Computed values

Crystal & Symmetry & Case & Functional & Remark & Result & measured \\
\hline
Heusler Co2MnGa & Fm-3m & Cr substituting for Co, 1 in 16 & PBEsol+DMFT & - & largest screened d-shell local moment in the paramagnetic phase 3.290 μB; instantaneous d-shell moment (maximum over sites) 3.503 μB & - \\
Np2Rh3Ir3 & Pmmm & - & r2SCAN & - & average net Bader charge per Np atom 1.46 e; average net Bader charge per Rh atom -0.34 e; average net Bader charge per Ir atom -0.64 e & - \\
ZnHgMgS$_3$ & Pmm2 & - & r2SCAN & - & harmonic mean of the directional hole effective masses 0.520 m₀ & - \\
trirutile CoSb$_2$O$_6$ & - & - & PBE+D3 & D3 may have made this false & volume per atom 11.6 Å3/atom & volume = 11.14 Å³/atom (diffraction) \\
Cu$_4$Pd$_5$Mn & P4/mmm & - & r2SCAN & - & electron occupation of the 3d subshell per manganese atom 5.4; centre of gravity of the occupied Mn 3d states with respect to the Fermi energy -3.22 eV; electron occupation of the 4d subshell per palladium atom 9.5; centre of gravity of the occupied Pd 4d states with respect to the Fermi energy -2.66 eV; electron occupation of the 3d subshell per copper atom 9.8; centre of gravity of the occupied Cu 3d states with respect to the Fermi energy -1.98 eV & - \\
MoWNbTa & P4mm & - & PBEsol & without LO-TO splitting & highest Γ-point phonon frequency 261 cm⁻¹ & - \\
Au3In4 & C2/m & - & r2SCAN & - & calculated band gap E$_g$ 0.00 eV & - \\
HgBaSe$_2$ & Pmc2$_1$ & Ba vacancy defect ($\mathrm{Vac_{Ba}}$), Wyck. 2a, frac. coords. 0 0.39 0.32, most defect-favoring growth limit & r2SCAN+rVV10 with HSE06 band edges & - & ΔE$_f$(q = +2) with the Fermi energy at the VBM 1.17 eV; ΔE$_f$(q = +1) with the Fermi energy at the VBM 1.92 eV; ΔE$_f$(q = 0) with the Fermi energy at the VBM 2.29 eV; ΔE$_f$(q = -2) with the Fermi energy at the VBM 3.04 eV & - \\